Simulation summary

| Formula | Space group | Case | Theory | Remark | Result | measured |
|---|---|---|---|---|---|---|
| tetragonal YSi2(001)/CuScO2(11-20) | - | - | r²SCAN+rVV10 | this method failed a lab check: work of separation | separation work 1.03 J/m^2 | - |
| Ba3Pd4Ge4 | Immm | - | r2SCAN | - | (ρλ)_max (worst transport axis) 39.3 ×10⁻¹⁶ Ω m² | - |
| BaAg5In7 | Imm2 | - | r2SCAN | - | Ba 5d contribution to N(EF) in states per eV per Ba atom 0.45; Ag 4d contribution to N(EF) in states per eV per Ag atom 0.045; In 5s contribution to N(EF) in states per eV per In atom 0.092; In 5p contribution to N(EF) in states per eV per In atom 0.31 | - |
| Li3PuO4 | I4/mmm | - | r2SCAN | - | convex hull distance ΔE_hull 0.0 meV/atom; E_coh 5.00 eV per atom; density 6.63 g cm⁻³; formation energy per atom including spin-orbit coupling -2.625 eV per atom | Li3PuO4 (tetragonal): density = 6.45 g/cm³ |
| TiW5 | Cmmm | - | r2SCAN | - | ΔHf -0.04 eV per atom | - |
| Na3CeSb2Te6 | C2/m | - | r²SCAN+rVV10 | - | net spin moment 0.00 μB per atom | - |
| Zr2Ru | P-3m1 | - | r2SCAN | - | volume per atom 18.8 Å³/atom | - |
| trineptunium octoxide (Np3O8) | Pm | - | r2SCAN | - | net spin moment 0.00 μB per atom | - |
| LaHf2Co2 | I4/mmm | - | r2SCAN | - | G 30.4 GPa; Young's modulus 83.5 GPa; Poisson's ratio ν 0.37; density 10.3 g cm⁻³; B 109 GPa; elastic anisotropy index Aᵁ 1.0 | - |
| Li2SmTmSe4 | P2/m | - | r2SCAN | - | ΔHf -1.95 eV per atom | - |
| Ba2Au3 | R-3m | - | MACE-MPA-0 (machine-learned potential) | - | bulk modulus B0 32 GPa | - |
| TiMo3Fe8 | P3m1 | - | r²SCAN + SOC | - | spin magnetization μ₀M 1.51 T | - |
| Pnma Sb2S3(100) on Fm-3m BaF2(111) | - | - | r²SCAN+rVV10 with HSE06 band edges | - | valence band offset of Sb2S3 with respect to BaF2 3.43 eV; conduction band offset of Sb2S3 with respect to BaF2 -3.62 eV | - |
| Ba3MgNb2O9(0001)/ZnGa2O4(111) | - | - | r²SCAN+rVV10 | - | separation work 2.96 J/m^2; smallest cross-interface atomic separation 1.93 Å; interface dipole potential step ΔV -1.64 eV | - |
| Mg2RuInGa2 | C2/m | - | HSE06 | - | ΔHf -0.24 eV per atom | - |
| CdI2-type tin(IV) selenide | - | +1.5% uniaxial strain along [1-100] | r²SCAN+D3(BJ) | - | lowest zone-centre optic mode frequency (negative when imaginary) 122.1 1/cm; average κL at 300 K 6.553 W/mK; κL (⊥ c, 300 K) 9.008 W/mK; κl,avg (300 K, no isotope scattering) 6.668 W/mK | unstrained SnSe2 (P-3m1): thermal conductivity = 6.9 W/(m K) (single crystal, in the basal plane, 300 K, laser flash) |